ZnCu2CaBa2O6 (space group P4/mmm) / r²SCAN / conduction-band effective mass 0.90 m0
ordered Sr0.25Ca0.75Te (space group Cmmm) / r²SCAN+rVV10 shifted to the HSE06 gap / static refractive index n(0) 2.41 / electronic dielectric constant 5.80 / refractive index at 589 nm 2.59 / long-wavelength refractive-index anisotropy 0.001 / birefringence at a wavelength of 589 nm 0.002 / direct absorption onset at α = 1 μm⁻¹ 3.31 eV
Ga2InN2As (space group Imm2), -1.5% (001) biaxial strain / r²SCAN / mean atomic volume 16 Å^3/atom
Cd3TeS2 (space group Fdd2), nitrogen at the sulfur position, 8a site, fractional coordinates 0, 0, 0.64, growth limit where the defect forms most readily / r²SCAN+rVV10 with HSE06 band edges (remark: further charges may be stable) / formation energy for EF in the middle of the band gap 2.74 eV
Ga2Ca2O5 (space group Ima2) / r²SCAN / energy above hull (E_hull) 9 meV/atom / atomisation energy per atom 5.30 eV/atom / ρ 4.58 g/cm^3
W3Nb (space group P4/mmm) / LDA / longitudinal wave velocity of the polycrystalline aggregate 5.293 km/s / S-wave velocity of the polycrystalline material 2.800 km/s / Debye temperature from elastic constants 372.2 K
Co6TaHf5 (space group Immm) / r²SCAN / Hf 5d contribution to N(EF) in states per eV per Hf atom 0.56 / Ta 5d contribution to N(EF) in states per eV per Ta atom 1.24 / Co 3d contribution to N(EF) in states per eV per Co atom 0.20
Y3La4CaSe8 (space group R-3m) / r²SCAN+rVV10 / principal EFG component Vzz at the Ca site 0.15 ×10²¹ V/m² / asymmetry parameter of the electric field gradient at Ca 0.00 / modulus of the calcium nuclear quadrupole coupling e²Qq/h 0.152 MHz / highest nuclear quadrupole resonance frequency of calcium 0.032 MHz / principal EFG component Vzz at the Y site -0.33 ×10²¹ V/m² / asymmetry parameter of the electric field gradient at Y 0.86
Pd3V2 (space group I4/mmm) / r²SCAN / N(EF) 1.06 per eV per atom
MoPb2CsF8 (space group P-1) / r²SCAN+U / Mo spin moment magnitude (with SOC) 1.75 Bohr magnetons
ZnNiV3Ti (space group I4/mmm) / HSE (remark: doubtful: the cell and its end members may not have kept one structure) / ΔH_mix relative to Ti4NiZn (P4/mmm) and V4NiZn (P4/mmm) 60.43 meV/atom
IrNa3H6 (space group Pnma) / r²SCAN / conduction-band Fröhlich electron–phonon coupling constant 3.14 / e⁻ polaron binding energy 131 meV / electron polaron effective mass 1.3 m0 / average ħω_LO 40 meV
OsPbBa2O6 (space group C2/m) / r²SCAN / calculated band-gap energy 0.0 eV
ordered Hf0.5Ti0.5Pd3 (space group P6_3/mmc) / r²SCAN / ρ 11.74 g/cm^3 / energy relative to the most stable decomposition products 12 meV/atom / atomisation energy per atom 5.21 eV/atom / total density of states (TDOS) at EF 0.21 per eV per atom
Ga4GeSb2S (space group I-42m) / HSE / calculated band-gap energy 0.8 eV
Ba4AuZn (space group P4/mmm), on the lattice of Ba4CuZn / PET-OMat-S (machine-learned potential) / lowest zone-centre optic mode frequency (negative when imaginary) 18.76 cm^-1
LiTl3Mn2Cl8 (space group P-3m1) / r²SCAN+U+rVV10 / NN Mn–Cl separation 2.30 Å / NN Li–Cl separation 2.53 Å / NN Tl–Cl separation 2.97 Å
LaAgF4 (space group P4/mmm) / DD-r²SCANH / calculated minimum direct band gap 6.899 eV
layered CoLiO2 (space group R-3m) / rVV10 / incompressibility 147 GPa; vs observed: bulk modulus 141 GPa (layered rhombohedral (O3), powder, 300 K, high-pressure synchrotron XRD)
ZnNiMoO(PO4)2 (space group Pnma) / r²SCAN+U / energy above hull (E_hull) 69 meV/atom / ρ 4.20 g/cm^3
UYO4 (space group P4/mmm), +2.4% (001) biaxial strain, out-of-plane dimension fixed / MGGAC / magnetic moment per atom 0.2 μB per atom
Sc4SbTe3 (space group I4/mmm) / r²SCAN+rVV10 / incompressibility 70 GPa
SnLa3O6 (space group R-3) / r²SCAN / mean Bader charge on lanthanum atoms 2.12 e / mean Bader charge on tin atoms 1.93 e / mean Bader charge on oxygen atoms -1.38 e
NiYSi2 (space group R-3m) / r²SCAN / Y 4d contribution to N(EF) in states per eV per Y atom 0.55 / Ni 3d contribution to N(EF) in states per eV per Ni atom 0.24 / Si 3p contribution to N(EF) in states per eV per Si atom 0.16
CuAlSnSe4 (space group I-4), Cu on Sn's site, in the growth that favours it most / r²SCAN+rVV10 with HSE06 band edges / E_f(q = -2, EF = E_VBM) 3.13 eV / E_f(q = -3, EF = E_VBM) 4.95 eV
Pd(111) on ThO2(110) (fluorite structure) / r²SCAN+rVV10 (remark: this method failed a lab check: a work of adhesion's change between two substrates) / W_sep 1.35 J/m² / work of adhesion (capped at twice the metal surface energy) 1.35 J/m² / θc 106 °
65.9SiO2–17.6La2O3–16.5TiO2 glass (mol%) / r²SCAN+rVV10 (remark: a learned potential made the glass) / mass density 3.97 g/cm^3
MnCd2I6 (space group P-31m) / HSE / maximum absolute site-projected moment within Mn spheres 4.63 Bohr magnetons
Ti4RbGe4Te4 (space group Cmmm) / r²SCAN / ρ 5.48 g/cm^3 / energy relative to the most stable decomposition products 7 meV/atom / atomisation energy per atom 4.11 eV/atom / total density of states (TDOS) at EF 0.37 per eV per atom
C10H8Br2N2Zn (space group P-1) / r²SCAN+rVV10 / energy above hull (E_hull) 195 meV/atom / atomisation energy per atom 4.93 eV/atom / ρ 2.29 g/cm^3
ordered Hf0.25Ti0.75C (space group Pm-3m) / r²SCAN / imaginary part of the dielectric constant due to interband transitions at 3 eV 16 / imaginary part of the dielectric constant due to interband transitions at 5 eV 11
PbCa2Cl6 (space group P-31m), +0.75% (0001) biaxial strain / LAK / calculated band-gap energy 4.5 eV